Computed values

HSE run on PdSn (P6_3/mmc) finished: density of states within about 0.2 eV of the Fermi energy = 0.394 states/eV per atom, Fermi velocity averaged over the Fermi surface = 9.748 10⁵ m/s
GGA-PBEsol run on Y3Os2Au (P4/mmm) finished: density of states within about 0.2 eV of the Fermi energy = 0.449 states/eV per atom, G_H = 49.51 GPa, VRH-averaged elastic modulus E = 130.7 GPa, elastic stiffness constant C11 = 204.9 GPa, elastic stiffness constant C12 = 65.60 GPa, elastic stiffness constant C13 = 97.07 GPa
optPBE-vdW run on WMo (Cmme) finished: density of states within about 0.2 eV of the Fermi energy = 0.573 states/eV per atom, Fermi velocity averaged over the Fermi surface = 7.045 10⁵ m/s
LAK run on Hf2Ti2CN3 (Pmmm) finished: density of states within about 0.2 eV of the Fermi energy = 0.334 states/eV per atom
GGA-PBEsol run on Au (R-3m) finished: density of states within about 0.2 eV of the Fermi energy = 0.292 states/eV per atom, direction-averaged Drude plasma frequency = 8.667 eV, ω_p (basal plane) = 8.694 eV, Drude plasma frequency for light polarized along c = 8.612 eV, direction-averaged resistivity scaling figure of merit (ρ_0λ) = 8.514 10⁻¹⁶ Ω m², basal-plane ρλ = 8.295 10⁻¹⁶ Ω m² [experiment: Au (Fm-3m): plasma energy 9.1 eV (Drude model parameter), plasma energy 9.03 eV (Drude fit by eye to infrared optical constants), plasma energy 8.89 eV (Drude fit to optical data)]
r²SCAN run on CaMg2Cu2 (I4/mmm) finished: density of states within about 0.2 eV of the Fermi energy = 0.449 states/eV per atom
r²SCAN run on B4NP2Sb (P3m1) finished: density of states within about 0.2 eV of the Fermi energy = 0.109 states/eV per atom
r2SCAN+rVV10 run on VPbO2 (R-3m) finished: density of states within about 0.2 eV of the Fermi energy = 0.526 states/eV per atom, Fermi velocity averaged over the Fermi surface = 2.884 10⁵ m/s, spin polarisation near the Fermi level = 86.21 %, largest single-site spin moment (m_max) = 1.752 μB
HSEsol run on (11-20) CaHg2 surface (P6/mmm), film 9.8 angstroms in thickness (remark: doubtful) finished: density of states within about 0.2 eV of the Fermi energy = 0.537 states/eV per atom
GGA-PBEsol run on C40 vanadium disilicide finished: density of states within about 0.2 eV of the Fermi energy = 0.587 states/eV per atom, total energy with respect to the P6422 structure = 0.00 meV/atom
LDA run on (110) RuIrCuAl surface (P4mm), film 4.0 angstroms in thickness finished: density of states within about 0.2 eV of the Fermi energy = 1.209 states/eV per atom
PBEsol+SOC run on CoGaGe (P4/nmm), under biaxial strain of -2.4% in the (001) plane finished: density of states within about 0.2 eV of the Fermi energy = 0.467 states/eV per atom, largest single-site spin moment (m_max) = 0.382 μB, maximum absolute site-resolved orbital moment m_orb = 0.020 μB
r2SCAN+rVV10 run on NbNi4Al5 (P4/mmm), (101) surface, 8.4 Å film finished: density of states within about 0.2 eV of the Fermi energy = 0.560 states/eV per atom
GGA-PBEsol run on tungsten diarsenide (P6_422), fixed TaAs2 cell (remark: doubtful) finished: density of states within about 0.2 eV of the Fermi energy = 0.621 states/eV per atom
GGA-PBEsol run on NbRuIrCo (Pmmm), at 4.5 GPa finished: density of states within about 0.2 eV of the Fermi energy = 0.823 states/eV per atom, Fermi velocity averaged over the Fermi surface = 4.200 10⁵ m/s
r²SCAN run on V5Ge (Cmmm) finished: density of states within about 0.2 eV of the Fermi energy = 0.817 states/eV per atom, direction-averaged Drude plasma frequency = 3.162 eV, direction-averaged resistivity scaling figure of merit (ρ_0λ) = 14.96 10⁻¹⁶ Ω m²
GGA-PBEsol run on Nb8Pt (Fmmm) finished: density of states within about 0.2 eV of the Fermi energy = 0.784 states/eV per atom, G_H = 71.99 GPa, VRH-averaged elastic modulus E = 192.9 GPa, ν_H = 0.340, polycrystalline longitudinal sound velocity = 5.422 km s⁻¹, polycrystalline shear wave velocity = 2.670 km s⁻¹
LDA run on Ir3Ga2Al (P4/mmm), +1.5% biaxial strain in (001), no Poisson relaxation (remark: doubtful: the average over energy may be far from the value at the Fermi level itself, and can even change the other way) finished: density of states within about 0.2 eV of the Fermi energy = 0.429 states/eV per atom
r²SCAN run on Cu3FePdNi3 (P4mm) finished: density of states within about 0.2 eV of the Fermi energy = 0.799 states/eV per atom, spin polarisation near the Fermi level = -54.62 %, largest single-site spin moment (m_max) = 3.040 μB
v2-sregTM run on Ta4Re (I4/m), at 15 GPa finished: density of states within about 0.2 eV of the Fermi energy = 0.746 states/eV per atom
HISS run on BaGeN2 (P4/nmm) finished: density of states within about 0.2 eV of the Fermi energy = 0.071 states/eV per atom
SG4 run on (100) RuNbO4 surface (P-42_1m), film 4.8 angstroms in thickness finished: density of states within about 0.2 eV of the Fermi energy = 0.245 states/eV per atom
HSE run on ScZrSi (P4/nmm) finished: density of states within about 0.2 eV of the Fermi energy = 0.443 states/eV per atom
GGA-PBEsol run on Hf2Mn3Ga (R-3m) finished: density of states within about 0.2 eV of the Fermi energy = 0.964 states/eV per atom, G_H = 85.61 GPa, VRH-averaged elastic modulus E = 224.7 GPa, elastic stiffness constant C11 = 320.8 GPa, elastic stiffness constant C12 = 165.0 GPa, elastic stiffness constant C13 = 128.7 GPa
mBEEF run on TiPt2Al (Fm-3m), fixed TiCu2Al cell finished: density of states within about 0.2 eV of the Fermi energy = 0.704 states/eV per atom, Fermi velocity averaged over the Fermi surface = 4.512 10⁵ m/s
HSE run on W4Mo3 (R-3m) finished: density of states within about 0.2 eV of the Fermi energy = 0.362 states/eV per atom, G_H = 162.2 GPa, VRH-averaged elastic modulus E = 414.9 GPa, elastic stiffness constant C11 = 520.5 GPa, elastic stiffness constant C12 = 203.4 GPa, elastic stiffness constant C13 = 217.5 GPa
GGA-PBEsol run on Ti2Rh (I4/mmm), under biaxial strain of +0.5% in the (100) plane finished: density of states within about 0.2 eV of the Fermi energy = 0.484 states/eV per atom, Fermi velocity averaged over the Fermi surface = 4.032 10⁵ m/s, strain energy per atom = 0.690 meV/atom, avg. in-plane stress (+ = tension) = 1.492 GPa
vdW-DF3-opt2 run on Mg2Rh4GaSi (P4/mmm) finished: density of states within about 0.2 eV of the Fermi energy = 0.185 states/eV per atom
HSE run on MoPd2Au2 (P-3m1) finished: density of states within about 0.2 eV of the Fermi energy = 0.604 states/eV per atom
TM run on MgZrPdAg (F-43m) finished: density of states within about 0.2 eV of the Fermi energy = 0.779 states/eV per atom, Fermi velocity averaged over the Fermi surface = 3.934 10⁵ m/s
HSE run on Cu4Zn4Al (I4/mmm) finished: density of states within about 0.2 eV of the Fermi energy = 0.178 states/eV per atom
HSE run on Mg4Pd3Zn (R-3m) finished: density of states within about 0.2 eV of the Fermi energy = 0.287 states/eV per atom, G_H = 32.63 GPa, VRH-averaged elastic modulus E = 86.66 GPa, elastic stiffness constant C11 = 146.0 GPa, elastic stiffness constant C12 = 61.01 GPa, elastic stiffness constant C13 = 45.23 GPa